Computed values

formula; symmetry; case; theory; remark; result; experimental value
HfPtAu; P4/mmm; -; r2SCAN; -; "absorption of a small sphere in water (400 to 700 nm) 7.7 μm²/μm³; absorption of a small sphere in water (700 to 1350 nm) 7.2 μm²/μm³"; -
amorphous Ge₁₄Te₃₆Se₂₅S₂₅; -; -; r²SCAN+rVV10; "a learned potential made the glass; this method failed its lab check; its conductivities tend to be low"; "Allen-Feldman thermal conductivity (100 K) 0.121 W/(m K); Allen-Feldman thermal conductivity (150 K) 0.127 W/(m K); Allen-Feldman thermal conductivity (200 K) 0.129 W/(m K); Allen-Feldman thermal conductivity (250 K) 0.131 W/(m K); Allen-Feldman thermal conductivity (400 K) 0.132 W/(m K); Allen-Feldman thermal conductivity (500 K) 0.132 W/(m K)"; -
ordered GaAs₀.₈Sb₀.₂; I4̄; -; MS0; -; calculated band gap 0.6 eV; -
K3NpO4(O2); P21/c; -; r2SCAN; -; "energy above hull 40 meV/atom; cohesive energy 4.54 eV/atom; density 4.40 g/cm³; formation energy with spin-orbit coupling -2.182 eV/atom"; -
In₅NP₄; R3m; -3% uniaxial strain along [0001]; PBEsol; -; volume 23 Å³/atom; -
C15 RbBi₂; -; -; revPBE+D3; -; lattice constant a 9.517 Å; a = 9.609 Å (C15)
Li₂SrAg₂Sb₂; R3̄m; -; r2SCAN; -; "interband ε2 (0.5 eV) 0.66; interband ε2 (0.75 eV) 0.39; interband ε2 (1 eV) 1.0; interband ε2 (1.25 eV) 1.5; interband ε2 (1.5 eV) 2.7; interband ε2 (2 eV) 16"; -
HfNb₂Ge₂; P4/mbm; -; r2SCAN; -; states at Fermi level with spin-orbit coupling 0.23 per eV per atom; -
CaInAuAl; Cmc21; -; PBEsol; -; "lowest optical phonon at the zone centre (negative if imaginary) 69.16 cm⁻¹; electron-phonon coupling constant λ 0.262; electrons' mean free path at 300 K 14.05 nm"; -
SrAgF₄; C2/m; -; HSE06; -; calculated least direct gap 3.16 eV; -
ordered In₀.₂₅Al₀.₇₅P; P4̄3m; vacancy on the P sublattice (V_P), in the growth that favours it most; r²SCAN with HSE06 band edges; -; formation energy with Fermi level in mid gap 2.92 eV; -
Ti₂CSn; C2/m; -; HSE12s; -; "density of states within about 0.4 eV of the Fermi level 0.484 states/eV per atom; shear modulus (Hill average) 70.12 GPa; Young's modulus (Hill average) 181.7 GPa; Poisson's ratio (Hill average) 0.295; longitudinal speed of sound in a polycrystal 6.163 km/s; transverse speed of sound in a polycrystal 3.321 km/s"; Ti2CSn (P63/mmc): shear modulus 83.9 GPa, Young's modulus 207.4 GPa, Poisson's ratio 0.24
FePd₆Au₃; P2₁/m; -; r2SCAN; -; "states at the Fermi level per eV per atom of its element (Fe 3d) 0.59; states at the Fermi level per eV per atom of its element (Pd 4d) 0.52; states at the Fermi level per eV per atom of its element (Au 5d) 0.17"; -
ordered Cs₁.₅Rb₀.₅CuAs; Pm; -; HSE06; -; calculated band gap 1.5 eV; -
Fe₂CoIr; Fm3̄m; -; r2SCAN; -; volume 13 Å³/atom; -
BaTiV₂O₈; P3̄m1; n-type carriers; r²SCAN+SOC; -; "Seebeck coefficient at 600 K (doping 1e+18 per cm³) -698 μV/K; Seebeck coefficient at 600 K (doping 1e+19 per cm³) -500 μV/K; Seebeck coefficient at 600 K (doping 1e+20 per cm³) -305 μV/K; Seebeck coefficient at 600 K (doping 1e+21 per cm³) -129 μV/K"; -
DyAgGe; P6̄2m; -; r2SCAN; -; "mean Bader basin volume (Dy) 17.2 Å³; mean Bader basin volume (Ag) 20.8 Å³; mean Bader basin volume (Ge) 23.4 Å³"; -
TlLaGeSe₄; Pbca; vanadium substitutional on Ge; r²SCAN+rVV10 with HSE06 band edges; -; "zero phonon line (electron capture at charge +1) 1.11 eV; relaxation energy (electron capture at charge +1) 0.31 eV; mean phonon energy (electron capture at charge +1) 22 meV; lower bound on the Huang Rhys factor (electron capture at charge +1) 14.0; classical barrier to nonradiative capture (electron capture at charge +1) 0.52 eV; emission peak if radiative (electron capture at charge +1) 0.80 eV"; -
TiHg₂; P6₃/mmc; -; r2SCAN; -; net moment 0.0 μB/atom; -
Y₆GaAs₂; P6̄2m; -; r²SCAN+rVV10; -; "elastic constant (C11) 123 GPa; elastic constant (C12) 51.5 GPa; elastic constant (C13) 43.8 GPa; elastic constant (C33) 100 GPa; elastic constant (C44) 48.7 GPa"; -
CaAgF3; Pnma; -; r2SCAN; -; "nearest neighbours (Ca–F) 2.24 Å; nearest neighbours (Ag–F) 2.40 Å"; -
bilayer with MoSe₂ on top of WSTe; -; -; r²SCAN+rVV10 with HSE06 band edges; this method failed a lab check: barrier for holes; hole barrier from the lower sheet into the upper 0.922 eV; -
Sr₄Pd₃Ag; Pmm2; -; r2SCAN; -; volume 28 Å³/atom; -
In₂AlGa₃P₆; P1; -; HSE06; -; calculated smallest direct gap 2.321 eV; -